{"formula": "Bi2Ir3Fe4Ti9", "sg": "Imm2", "xc": "r2SCAN meta-GGA", "volume per atom [Å^3/atom]": 16.3}
{"formula": "VPbO3Cl", "sg": "Pnma", "xc": "revPBE", "remark": "it relaxed far from the starting structure", "volume per atom [Å^3/atom]": 22.8}
{"formula": "AlGa3GeO8", "sg": "Cm", "xc": "DFT (PBEsol)", "volume per atom [Å^3/atom]": 10.6}
{"formula": "AuNiZrSi2", "sg": "I-4m2", "xc": "PET-OMat-S (machine-learned potential)", "volume per atom [Å^3/atom]": 15.5}
{"formula": "stannite-type ZnCu2GeS4", "case": "(001) in-plane biaxial strain of -0.5%", "xc": "HSE06 hybrid DFT", "volume per atom [Å^3/atom]": 18.8}
{"formula": "Sn2NbHf3", "sg": "Amm2", "xc": "TM", "volume per atom [Å^3/atom]": 20.5}
{"formula": "AlGeAsO6", "sg": "Pmn21", "xc": "r²SCAN+rVV10", "volume per atom [Å^3/atom]": 9.1}
{"formula": "AuK2Br2Cl2", "sg": "Cmmm", "xc": "PET-OMAD-S (machine-learned potential)", "volume per atom [Å^3/atom]": 30.5}
{"formula": "C7H10O6", "sg": "P2_1", "xc": "r²SCAN+rVV10", "volume per atom [Å^3/atom]": 8.2, "measured": "volume = 9.11 Å³/atom (293 K, diffraction)"}
{"formula": "Sn3MgN4", "sg": "Pm-3m", "xc": "BLYP", "volume per atom [Å^3/atom]": 13.7}
{"formula": "YCa3NP2", "sg": "Immm", "case": "[001] axis strained uniaxially by -0.75%", "xc": "DFT (PBEsol)", "volume per atom [Å^3/atom]": 21.6}
{"formula": "Cu6LuSe8", "sg": "Fm-3m", "xc": "HSE06 hybrid DFT", "volume per atom [Å^3/atom]": 26.4}